DFT results

Within HSE06, C14H12ClNO2 (space group P-1) is found to have a theoretical band gap of 3.29 eV.

ZnBeTe2 (space group Pmn21) was studied in GW (G0W0 from r²SCAN), where its theoretical band gap equals 3.02 eV.

Within HSE06, AgSeO2F (space group P2_1/m) (using the NaSeO2F cell parameters) is found to have a theoretical band gap of 3.97 eV.

Within r2SCAN, Sr2Ni7P4 (space group Pmn21) is found to have a theoretical band gap of 0.00 eV.

Within HSE06, Sr2Ag2AsP (space group P-6m2) is found to have a theoretical band gap of 0.60 eV.

Within HSE06, CsNaCeSe3 (space group P21/m) is found to have a theoretical band gap of 1.87 eV.

Rb4IrO4 (space group C2/m) was studied in HSE06, where its theoretical band gap equals 2.33 eV.

Within DD-r²SCANH, YSc5WO12 (space group P1) ((001)-plane biaxial strain: -1%) is found to have a theoretical band gap of 5.43 eV.

In2O3 (space group R-3) was studied in r²SCAN+D3(BJ)-ATM, where its theoretical band gap equals 1.85 eV. In experiments on In2O3 (Ia-3), the band gap is 2.8 eV (indirect).

Within HSE06+D3, Se2S (space group P1) ((001)-plane biaxial strain: -1.2%) is found to have a theoretical band gap of 2.39 eV.

Within HSE06, corundum-type Co4Nb2O9 is found to have a theoretical band gap of 3.49 eV.

In3Al5O12 (space group Ia-3d) was studied in HSE06+D3, where its theoretical band gap equals 4.46 eV.

Within LDA, NbIr2 (space group C2/m) is found to have a theoretical band gap of 0.00 eV.

Ti4AlSb (space group P-1) was studied in HSE06, where its theoretical band gap equals 0.00 eV.

Within HSE06, InBr2I (space group P6_3/mmc) (using the TlBr2I cell parameters) is found to have a theoretical band gap of 2.37 eV.

Within HSE06, TaAsTe (space group P4/nmm) is found to have a theoretical band gap of 0.00 eV.

Within mTASK, beta-Mg2Si (under uniaxial strain of +1.2% in the [001] direction) is found to have a theoretical band gap of 0.85 eV. In the lab, unstrained Mg2Si (Fm-3m) shows a band gap of 0.77 eV (extrapolated to 0 K).

La2ZrO5 (space group Pnma) was studied in HSE06, where its theoretical band gap equals 5.55 eV.

Within r²SCAN+D3(BJ)+SOC, TaNb2Hg6In3 (space group Cmmm) is found to have a theoretical band gap of 0.00 eV.

Mg2CdS3 (space group Cmc2_1) was studied in G0W0 with spin-orbit coupling, where its theoretical band gap equals 4.40 eV.

RuMo2Se4 (space group P-1) was studied in G0W0 with spin-orbit coupling, where its theoretical band gap equals 0.98 eV. When RuMo2Se4 (Chevrel phase, R-3) is measured, the band gap is 1.3 eV.

YIr2B2 (space group Fddd) was studied in HSE06, where its theoretical band gap equals 0.00 eV.

Within HSE06, BaTl2Se2O8 (space group R-3m) (+3.6% shear deformation between [0001] and [11-20]) is found to have a theoretical band gap of 5.43 eV.

FrBaSbS4 (space group P2_1/m) was studied in HSE06, where its theoretical band gap equals 3.10 eV.